{"compound": "TmCuTeS", "space_group": "P2₁/c", "method": "HSE", "remark": "4f levels left out", "theoretical smallest direct band-gap energy E_g,dir [eV]": 1.23}
{"compound": "SrCuMnF₇", "space_group": "C2/c", "method": "HSE", "theoretical smallest direct band-gap energy E_g,dir [eV]": 2.86}
{"compound": "Na₅TiNb₃O₁₂", "space_group": "P3", "method": "HSE", "theoretical smallest direct band-gap energy E_g,dir [eV]": 4.15}
{"compound": "BaMg3S4", "space_group": "I-42m", "method": "r2SCANh", "theoretical smallest direct band-gap energy E_g,dir [eV]": 3.45, "volumetric mass density [g/cm^3]": 2.93, "ΔE vs. competing phases [meV per atom]": 125}
{"compound": "LiZn2InSe4", "space_group": "I-42m", "method": "r²SCAN", "theoretical smallest direct band-gap energy E_g,dir [eV]": 1.96}
{"compound": "GaAl₂N₃", "space_group": "Cm", "method": "HSE", "theoretical smallest direct band-gap energy E_g,dir [eV]": 4.72, "volumetric mass density [g/cm^3]": 4.28, "ΔE vs. competing phases [meV per atom]": 6, "expt.": "GaAl2N3 (alloy, P63mc): band gap 4.87 eV (film, optical transmittance and reflectance)"}
{"compound": "orthorhombic lanthanum orthotantalate", "method": "GGA-PBE", "theoretical smallest direct band-gap energy E_g,dir [eV]": 3.63}
{"compound": "Tl₂CdHfSe₄", "space_group": "I4̄2m", "method": "HSE", "theoretical smallest direct band-gap energy E_g,dir [eV]": 1.91}
{"compound": "Zn₂Sb₃I", "space_group": "C2/c", "method": "HSE", "theoretical smallest direct band-gap energy E_g,dir [eV]": 1.81, "volumetric mass density [g/cm^3]": 5.73, "ΔE vs. competing phases [meV per atom]": 29}
{"compound": "RbAc₂CuSeS₃", "space_group": "Cmcm", "method": "GGA-PBEsol", "theoretical smallest direct band-gap energy E_g,dir [eV]": 1.34}
{"compound": "RbClO₄ (rubidium perchlorate)", "space_group": "I4₁/amd", "method": "HSE", "theoretical smallest direct band-gap energy E_g,dir [eV]": 7.65}
{"compound": "Cs₂Ti₂O₅ (cesium dititanate)", "space_group": "P4̄3m", "method": "HSE", "theoretical smallest direct band-gap energy E_g,dir [eV]": 5.25}
{"compound": "Zr(BO₃)F", "space_group": "Pmma", "method": "HSE", "theoretical smallest direct band-gap energy E_g,dir [eV]": 5.56, "volumetric mass density [g/cm^3]": 3.44, "ΔE vs. competing phases [meV per atom]": 9}
{"compound": "AuAlGeTe₃", "space_group": "R3m", "method": "HSE", "theoretical smallest direct band-gap energy E_g,dir [eV]": 0.72}
{"compound": "Rb₂NaOsO₆", "space_group": "Imm2", "method": "r²SCAN", "theoretical smallest direct band-gap energy E_g,dir [eV]": 1.42}
{"compound": "SrPb₃F₈", "space_group": "I4/mmm", "method": "PBE0", "theoretical smallest direct band-gap energy E_g,dir [eV]": 6.96, "volumetric mass density [g/cm^3]": 6.92, "ΔE vs. competing phases [meV per atom]": 0}